Crystal & Symmetry & Case & Functional & Remark & Result & experiment \\
\hline
monoclinic VBiSbO6 & C2/c, No. 15 & - & r²SCAN+U shifted to the HSE06 gap & - & calculated onset energy in excess of the band gap E_g 0.34 eV; absorption threshold for vertical transitions at α = 10 μm⁻¹ 3.69 eV; α at 589 nm (direct transitions only) 0.00 per μm; limiting efficiency of a 0.5-micrometre-thick solar cell based on the direct absorption spectrum 9.9 % & - \\
YSc2AlN4 & R-3m & - & DFT (PBEsol) & - & E_form -1.71 eV/atom & - \\
non-crystalline Ga2O3 & - & Ti_i center, mean over sites & hybrid DFT (HSE06) & this method missed its lab check; a learned potential made the glass; only 1 of 6 sites gave a value & vertical level position in the gap measured from E_V, charge change 0 to +1 3.39 eV; E_CBM − ε_vert(0→+1) 0.31 eV & - \\
2H delafossite InCuO2 & - & at 600 K & DFT (r2SCAN) & - & median heat-carrier MFP 71 nm; median speed of heat-carrying phonons 2.8 km/s; median phonon scattering time for heat-carrying modes 20 ps & - \\
delafossite AlCuO2 & R-3m, No. 166 & - & PET-MAD-S 1.6 (machine-learned potential) & - & average volume per atom 9.9 A^3/atom & volume = 10.04 Å³/atom (diffraction) \\
cubic Nb3Ti & Fm-3m, No. 225 & - & DFT (PBEsol) & - & average volume per atom 17.2 A^3/atom & - \\
rhombohedral PuCe3Rb3S8 & R-3m, No. 166 & - & hybrid DFT (HSE06) & - & calculated energy gap 1.18 eV & - \\
amorphous Al2SiO5 & - & interstitial Cu, mean over sites & hybrid DFT (HSE06) & this method missed its lab check; a learned potential made the glass; HSE06 spreads holes too much in silica; often inside a band & vertical level position in the gap measured from E_V, charge change +1 to +2 -0.43 eV; E_CBM − ε_vert(+1→+2) 6.17 eV & - \\
orthorhombic Ni4Ba3Ge4 & Immm, No. 71 & - & DFT (r2SCAN) & - & maximum ρλ over the transport axes 45.6 ×10⁻¹⁶ Ω m² & - \\
monoclinic PdSbTe & P21/c, No. 14 & - & r²SCAN+rVV10 & - & palladium electric field gradient (V_zz) 2.23 ×10²¹ V/m²; Pd quadrupolar asymmetry parameter η_Q 0.82; Pd quadrupolar coupling magnitude 35.6 MHz; position of the highest-frequency peak in the palladium NQR spectrum 9.70 MHz; antimony electric field gradient (V_zz) 21.6 ×10²¹ V/m²; Sb quadrupolar asymmetry parameter η_Q 0.26 & - \\
Cc Cu2SiSe3(010) on Ia-3 Gd2O3(110) & - & - & r²SCAN+rVV10 with HSE06 band edges & 4f levels left out & valence band offset E_v(Cu2SiSe3) − E_v(Gd2O3) 3.14 eV; conduction band offset E_c(Cu2SiSe3) − E_c(Gd2O3) -0.84 eV & - \\
monoclinic InScY2Na4S8 & C2/m, No. 12 & +3% biaxial strain in the (100) plane & DFT (PBEsol) & - & average volume per atom 22.2 A^3/atom & - \\
orthorhombic NbTiHf2Si8 & C222, No. 21 & V_Si⁰ center (next to 2 Hf, 9 Si and 3 Ti), 36-atom cell & optPBE-vdW & - & density of states within about 0.4 eV of the Fermi energy 0.384 states/eV per atom & - \\
Pt3Mg7 & Im-3m & - & DFT (r2SCAN) & - & average volume per atom 19.6 A^3/atom & - \\
GeI2 on MoS2 & - & - & r²SCAN+rVV10 & - & interlayer binding energy 13.3 meV/Å^2; interlayer distance 3.58 Å; interfacial dipole step ΔV -0.0929 eV & - \\
ZrAu & Pmma & - & DFT (PBEsol) & - & density of states within about 0.2 eV of the Fermi energy 1.020 states/eV per atom; average Fermi velocity 3.429 10⁵ m/s; Drude plasma energy ħω_p averaged over directions 4.994 eV; directionally averaged resistivity–mean free path product 9.335 10⁻¹⁶ Ω m² & - \\